Calculated properties

Q: What does r²SCAN give for elpasolite Rb₂NaYF₆ (Fm3̄m)?
A: The bulk-to-shear modulus ratio is 1.79, the compressional wave velocity is 4.32 km s⁻¹, the shear wave velocity is 2.44 km s⁻¹, the average acoustic velocity is 2.72 km s⁻¹, the TD is 313 K and the lower limit of lattice thermal conductivity is 0.77 W/(m·K).

Task: estimate the HSE06 result for a zinc antisite on the tellurium site in Mg₂ZnTe₃ (Cc) (site 4a at 0.38 0.08 0.14).
Answer: transition level ε(2+/+) measured from the VBM 1.24 eV, transition level ε(2+/+) measured down from the CBM 1.68 eV, transition level ε(+/0) measured from the VBM 1.35 eV, transition level ε(+/0) measured down from the CBM 1.58 eV, transition level ε(0/-) measured from the VBM 2.15 eV and transition level ε(0/-) measured down from the CBM 0.78 eV

Q: What does r²SCAN+rVV10 give for K₃PaPu₃Se₈ (R3̄m)?
A: The Pa–Se nearest-neighbor distance is 2.86 Å, the Pu–Se nearest-neighbor distance is 2.93 Å and the K–Se nearest-neighbor distance is 3.30 Å.

Q: What does r²SCAN+D4 give for Ge₂SiAs (R3̄m)?
A: The modulus of elasticity in shear is 34 GPa and the Young's modulus is 82 GPa.

Q: What does r²SCAN give for a substitutional strontium impurity at the europium site in EuPtGe (P2₁3) (1 in 8)?
A: The average DOS within approximately ±0.4 eV of the Fermi level is 1.959 states/eV per atom, the degree of spin polarisation around EF is 88.15 %, the M_tot per cell is 48.63 μB and the max. atomic spin moment ms is 6.867 μB.

Task: estimate the r²SCAN result for MgZrPt (Pnma).
Answer: absorption cross section per unit volume of a small sphere in water from 400 to 700 nm 18 μm²/μm³ and absorption cross section per unit volume of a small sphere in water from 700 to 1350 nm 6.9 μm²/μm³

Task: estimate the r²SCAN result for YZrSi (P4/nmm).
Answer: product of resistivity and electron mean free path along the least favourable axis 47.7 ×10⁻¹⁶ Ω m² and spin polarization of the current 7 %

Task: estimate the HSE06 result for VPd₂Pt (P4/mmm) (-2.4% biaxial strain in the (100) plane, other dimensions held).
Answer: lowest zone-centre optic mode frequency (negative when imaginary) 132.4 cm-1

Task: estimate the HSE12s result for ZrSnPt₂S₂Se₆ (Pm) (2 + 2 superlattice).
Answer: computed band gap Eg 1.0 eV

Q: What does r²SCAN with HSE06's shift give for amorphous 58.9ZrO₂·30HfO₂·11.1Y₂O₃ (remark: a learned potential made the glass)?
A: The computed Tauc gap energy ET is 5.25 eV and the RI at 633 nm is 2.127.

Task: estimate the r²SCAN0 result for ZnSnP₁₄ (Pnma) (-1.5% uniaxial strain along [010]).
Answer: computed band gap Eg 2.7 eV
Measurements on unstrained ZnSnP14 (Pnma) find a band gap of 1.6 eV.

Q: What does r²SCAN+rVV10 give for Ge2SbSe3 (P21/m) (at 600 K) (remark: metallic, and in good metals electrons carry most of the heat; the lattice part leaves out scattering by electrons, so may be too high)?
A: The b-direction phonon thermal conductivity kph is 1.8 W/(m·K).

Task: estimate the r²SCAN result for Ba₂EuCmO₆ (Fm3̄m).
Answer: energy above the convex hull 15 meV atom⁻¹, cohesive energy Ec 5.60 eV per atom, ρ 7.61 g/cm^3, total magnetization 11 μB per formula unit and energy of formation including the spin-orbit interaction -2.943 eV per atom

Q: What does HSE06 give for Hf2Ta2CN3 (P4mm)?
A: The average DOS within approximately ±0.2 eV of the Fermi level is 0.288 states/eV per atom.

Task: estimate the r²SCAN result for a (1 1 0)-oriented Ti₂MnCo surface (Fm3̄m).
Answer: surface energy γ 2.3 J/m^2

Task: estimate the r²SCAN result for AlGa₂ (I4/mmm).
Answer: average DOS within approximately ±0.2 eV of the Fermi level 0.370 states/eV per atom and mean Fermi velocity ⟨vF⟩ 13.14 10⁵ m/s

Task: estimate the r²SCAN result for CaThRh₄ (F4̄3m).
Answer: nearest-neighbour spacing d(Rh–Rh) 2.66 Å, Ca–Rh nearest-neighbor distance 3.13 Å and Th–Rh nearest-neighbor distance 3.13 Å

Task: estimate the r²SCAN+rVV10 result for Sr3Si2As4 (C2/c) (at 600 K).
Answer: lattice thermal conductivity κL 1.9 W/(m·K), lattice thermal conductivity κ_pure of isotopically pure material 1.9 W/(m·K), lattice thermal conductivity κL for 100 nm grains 1.5 W/(m·K), thermal diffusivity of the lattice 1.2 mm²/s, CV/V 1.52 MJ/(m³ K) and heat-capacity-weighted anharmonic linewidth (% of frequency) 2.4

Q: What does r²SCAN+rVV10 give for tantalum triselenide (TaSe₃) (P2₁/m) (at 300 K) (remark: metallic, and in good metals electrons carry most of the heat; the lattice part leaves out scattering by electrons, so may be too high)?
A: The lattice thermal conductivity κL is 6.4 W/(m·K), the lattice thermal conductivity κ_pure of isotopically pure material is 6.5 W/(m·K), the lattice thermal conductivity κL for 100 nm grains is 3.7 W/(m·K), the thermal diffusivity of the lattice is 3.6 mm²/s, the CV/V is 1.80 MJ/(m³ K) and the heat-capacity-weighted anharmonic linewidth (% of frequency) is 0.87.

Task: estimate the r²SCAN result for indium(III) nitride (InN) (Pm3̄n).
Answer: formation energy 0.0 eV per atom
As measured, InN (P63mc) has a formation enthalpy of -4.8 kcal/mol, or -0.104 eV/atom (298 K).

Task: estimate the r²SCAN+U result for Rb₂Fe(SO₄)₂·6H₂O (P2₁/c).
Answer: modulus of elasticity in shear 9.6 GPa, Young's modulus 25.6 GPa, Poisson coefficient 0.34, ρ 2.54 g/cm^3, bulk modulus (K) 25.8 GPa and universal anisotropic index 0.69
Experimentally, it has a density of 2.516 g/cm³.

Task: estimate the r²SCAN result for Ca2Nb2O7 (Cmc21).
Answer: maximum Pockels coefficient r_max 16.6 pm/V, maximum n³r 151 pm/V and maximum n³r/ε with ε along the applied field 4.97 pm/V

Task: estimate the r²SCAN result for CaHfV₂O₈ (I4̄m2).
Answer: Kurtz–Perry effective second-harmonic generation coefficient dKP 1.78 pm/V, largest second-harmonic generation d coefficient for all-parallel polarisations 2.43 pm/V and Miller's delta 0.049 pm/V

Task: estimate the r²SCAN result for Na₂NpS₃ (C2/m).
Answer: Np–S nearest-neighbor distance 2.70 Å and Na–S nearest-neighbor distance 2.81 Å

Task: estimate the r²SCAN result for LaY₃B₂₄ (Pmmm).
Answer: CIELAB lightness 45, a* value -5, CIELAB b* -22 and CIELAB chroma 23

Q: What does HSE06 give for a neutral germanium antisite on the zinc site (4-fold site) in ordered Zn₂Sn₀.₅Ge₀.₅O₄ (C2/m) (28-atom cell)?
A: The mean outward relaxation of the nearest neighbours around the defect is 0.051 Å and the maximum displacement of a host atom from its unrelaxed position is 0.122 Å.

Q: What does PBEsol0+SOC give for YLuO₄ (C2/m) (remark: doubtful: it includes the strain energy of another functional's geometry)?
A: The enthalpy of mixing ΔH_mix from the C2/m end members YO₂ and LuO₂ is 1.847 meV atom⁻¹.

Task: estimate the r²SCAN result for TaMoN (P4/nmm).
Answer: elastic stiffness C11 604 GPa, elastic stiffness C12 217 GPa, elastic stiffness C13 184 GPa, elastic stiffness C33 543 GPa, elastic stiffness C44 149 GPa and elastic stiffness C66 247 GPa

Task: estimate the BLYP result for BaY (P-6m2).
Answer: computed band gap Eg 0.0 eV

Q: What does r²SCAN give for Zr2CuIn3 (Cm)?
A: The absorption cross section per unit volume of a small sphere in water from 400 to 700 nm is 12 μm²/μm³ and the absorption cross section per unit volume of a small sphere in water from 700 to 1350 nm is 5.3 μm²/μm³.

Task: estimate the r²SCAN result for KYCu₂P₂ (P3̄m1).
Answer: density of electronic states at εF 0.17 per eV per atom

Task: estimate the r²SCAN result for Ti₅MnSn₃ (P6₃/mcm).
Answer: mean net atomic charge of Ti from Bader analysis 1.06 e, mean net atomic charge of Mn from Bader analysis -1.05 e and mean net atomic charge of Sn from Bader analysis -1.42 e